NH4Fe(HAsO4)2 in P-1 was studied in r2SCAN+U, where its Néel temperature T$_N$ equals 24 K, its mean-field critical temperature equals 43 K, its Curie-Weiss temperature θ$_{CW}$ equals -55 K, its magnon band width equals 5.2 meV, its maximum magnon velocity equals 2.9 km s⁻¹ and its lowest spin-wave speed c$_{min}$ equals 0.85 km s⁻¹. Ca$_5$AgO$_6$ (calcium silver oxide) in C2/m was studied in r2SCAN, where its Néel temperature T$_N$ equals 5.5 K, its mean-field critical temperature equals 7.5 K, its Curie-Weiss temperature θ$_{CW}$ equals -4.0 K, its magnon band width equals 4.8 meV, its maximum magnon velocity equals 2.8 km s⁻¹ and its lowest spin-wave speed c$_{min}$ equals 0.97 km s⁻¹. Within r2SCAN, Na$_2$Ca$_2$IrO$_6$ (sodium calcium iridium oxide) in C2/m is found to have a Néel temperature T$_N$ of 35 K, a mean-field critical temperature of 52 K, a Curie-Weiss temperature θ$_{CW}$ of -74 K, a magnon band width of 11 meV, a maximum magnon velocity of 6.5 km s⁻¹ and a lowest spin-wave speed c$_{min}$ of 2.0 km s⁻¹. Cu2CoCl4 in I-42m was studied in r2SCAN+U, where its Néel temperature T$_N$ equals 1.0 K, its mean-field critical temperature equals 2.3 K, its Curie-Weiss temperature θ$_{CW}$ equals -2.1 K, its magnon band width equals 0.40 meV and its maximum magnon velocity equals 0.32 km s⁻¹. Within r2SCAN, CsCoScTe$_3$ (cesium cobalt scandium telluride) in Cmcm is found to have a Néel temperature T$_N$ of 118 K, a mean-field critical temperature of 243 K, a Curie-Weiss temperature θ$_{CW}$ of -228 K, a magnon band width of 48 meV and a maximum magnon velocity of 30 km s⁻¹. Within r2SCAN+U, HfGeMoO$_6$ in P4$_2$nm is found to have a Néel temperature T$_N$ of 31 K, a mean-field critical temperature of 43 K, a Curie-Weiss temperature θ$_{CW}$ of -48 K, a magnon band width of 12 meV and a maximum magnon velocity of 5.0 km s⁻¹. Within r2SCAN+U, GaCrWO6 in P42nm is found to have a Néel temperature T$_N$ of 5.6 K, a mean-field critical temperature of 8.2 K, a Curie-Weiss temperature θ$_{CW}$ of -16 K, a magnon band width of 1.6 meV and a maximum magnon velocity of 0.76 km s⁻¹. Within r2SCAN+U, α-FeO$_2$H is found to have a Néel temperature T$_N$ of 364 K, a mean-field critical temperature of 594 K, a Curie-Weiss temperature θ$_{CW}$ of -751 K, a magnon band width of 67 meV, a maximum magnon velocity of 23 km s⁻¹ and a lowest spin-wave speed c$_{min}$ of 12 km s⁻¹. In the lab, it shows a Néel temperature of 393 K (by SQUID magnetometry, on several aligned single crystals). In the lab, FeO2H (β, I4/m) shows a Curie-Weiss temperature of -640 K. Within r2SCAN+rVV10, CrAsS$_3$ in Pnma is found to have a Néel temperature T$_N$ of 92 K, a mean-field critical temperature of 215 K, a Curie-Weiss temperature θ$_{CW}$ of -69 K, a magnon band width of 47 meV, a maximum magnon velocity of 11 km s⁻¹ and a lowest spin-wave speed c$_{min}$ of 5.1 km s⁻¹. Within r2SCAN+U, SnFeSbO$_6$ in P$\bar{3}$1c is found to have a Néel temperature T$_N$ of 49 K, a mean-field critical temperature of 66 K, a Curie-Weiss temperature θ$_{CW}$ of -83 K, a magnon band width of 7.7 meV, a maximum magnon velocity of 5.1 km s⁻¹ and a lowest spin-wave speed c$_{min}$ of 3.8 km s⁻¹. the Li-Gd-Pd-Sn compound LiGdPdSn in F$\bar{4}$3m was studied in r2SCAN, where its Néel temperature T$_N$ equals 19 K, its mean-field critical temperature equals 32 K, its Curie-Weiss temperature θ$_{CW}$ equals -104 K, its magnon band width equals 5.0 meV, its maximum magnon velocity equals 3.0 km s⁻¹ and its lowest spin-wave speed c$_{min}$ equals 1.4 km s⁻¹.